rhombohedral Mn₃SnTe₄ (space group R3̄m, rhombohedral)
functional: r2SCAN+rVV10
electron effective mass for density of states calculations: 3.39 m₀
minimum directional electron effective mass: 0.89 m₀
electron effective mass in the heaviest direction: 1.44 m₀
splitting between the lowest and next conduction bands at the conduction band minimum: 0.11 eV
valence-band DOS effective mass: 0.82 m₀
hole effective mass in the lightest direction: 0.19 m₀

hexagonal Li₃Sc₃AlGe₂ (space group P6̄2m, hexagonal)
functional: PBEsol with the coupling to phonons
Sommerfeld coefficient: 5.14 mJ/(mol K²)

MgPbSe2 (space group R-3m)
functional: PBEsol
theoretical direct band gap: 0.822 eV

Hg3S2Se (space group Imm2)
functional: PET-OMat-S (machine-learned potential)
lowest ω_opt(Γ) (< 0 if imaginary): 25.10 cm⁻¹

hexagonal BaAlGe (space group P6̄m2, hexagonal)
functional: PBEsol
density of states within about 0.2 eV of the Fermi energy: 0.564 states/eV per atom
average Fermi velocity: 4.364 10⁵ m/s
modulus of rigidity (Hill average): 36.32 GPa
Young's modulus E in the Hill approximation: 86.89 GPa
C11: 108.8 GPa
C12: 30.32 GPa

tetragonal hafnium orthosilicate (HfSiO₄) (space group I4₁/amd, tetragonal), at 12 GPa
functional: PBE
average volume per atom: 10.6 Å3/atom
observed: HfSiO4 (I41/amd) at ambient pressure: volume 10.73 Å³/atom (diffraction)

tetragonal KLaHf₂O₆ (space group I4̄2m, tetragonal)
functional: r²SCAN
formation energy: -3.52 eV/atom

2H-tin(IV) sulfide (space group P3̄m1, trigonal), 2D slab, 5 layers
functional: PET-OMAD-S+D3(BJ) (machine-learned potential)
cleavage energy Ecl: 0.52 J m-2

Ni2Al2Si3 (space group I4/mmm)
functional: r²SCAN
density: 4.26 g/cm3
energy above the lowest-energy combination of other phases: 46 meV/atom
E_coh: 4.73 eV/atom
D(EF): 0.23 per eV per atom

orthorhombic Ti₃Cu₂Si₃ (space group Cmcm, orthorhombic)
functional: PBE
energy above the lowest-energy combination of other phases: 13 meV/atom
E_coh: 5.16 eV/atom
D(EF): 0.45 per eV per atom

trigonal MgBe₃Ge₂O₈ (space group P3, trigonal)
functional: r2SCAN+rVV10
remark: without LO-TO splitting
maximum zone-center phonon frequency (no LO-TO splitting): 1055 cm⁻¹

orthorhombic HTeO₂Cl (space group P2₁2₁2₁, orthorhombic)
functional: r2SCAN+D4
formation energy: -1.02 eV/atom

alpha-alane
functional: HSE06@PBE
theoretical electronic band gap: 3.65 eV
observed: optical gap 3.72 eV (powder, UV-vis diffuse reflectance absorption edge)

MnO(OH) (space group Fdd2)
functional: r2SCAN+U
density: 4.29 g/cm3
observed: MnO(OH) (manganite, P21/c): density 4.38 g/cm³ (single crystal, calculated from X-ray cell)

tetragonal Cd₂HgS₃ (space group I4̄m2, tetragonal)
functional: PBEsol
lowest ω_opt(Γ) (< 0 if imaginary): 33.05 cm⁻¹

orthorhombic Ac₂RuGa (space group Pmmn, orthorhombic)
functional: r2SCAN+rVV10
magnetic moment per atom: 0.00 Bohr magnetons per atom